Q: What does DFT-r2SCAN give for Sn substituting for Al (site 2 of 4) in GaAl2P3 (P1) (1 in 8)?
A: The calculated largest gap near E_F is 1.449 eV and the calculated HOMO-LUMO gap is 0.000 eV.

Task: estimate the r²SCAN, averaged at 300 K result for cadmium silicon phosphide chalcopyrite.
Answer: ⟨m_h*⟩ 0.45 m₀
Experimentally, CdSiP2 (I-42d) has a hole mass of 0.7 m_e (chalcopyrite).

Task: estimate the PBE0 result for KMg(CO3)(HCO3)·H2O (P1).
Answer: theoretical density 2.30 g/cm3

Q: What does DFT-PBE give for TiSiC2 (R3m)?
A: The hole effective mass (harmonic mean over directions) is 1.408 m₀.

Q: What does rigid-ion Morse (force field) give for tetragonal germanium dioxide (started as Pnnm)?
A: The average volume per atom is 9.4 Å³ per atom.
Measurements on it find a volume of 9.21 Å³/atom (diffraction).

Task: estimate the DFT-PBEsol result for B2AsSb (R3m).
Answer: softest optical mode frequency at q = 0 (negative if unstable) 110.1 1/cm, κ_l,avg (300 K) 291.7 W/mK, lattice contribution to the thermal conductivity normal to the c axis at 300 K 341.5 W/mK, lattice thermal conductivity parallel to c (300 K) 192.2 W/mK and isotopically pure lattice thermal conductivity κ_pure at 300 K, averaged over x, y and z 365.8 W/mK

Task: estimate the HSE06@PBE result for the (010) surface of Ga3Al2As5 (Cm) (8.1 Å film).
Answer: VBM depth below vacuum 5.52 eV

Task: estimate the DFT-PBEsol result for antifluorite magnesium silicide.
Answer: average volume per atom 21.1 Å³ per atom
When it is measured, the volume is 21.22 Å³/atom (diffraction).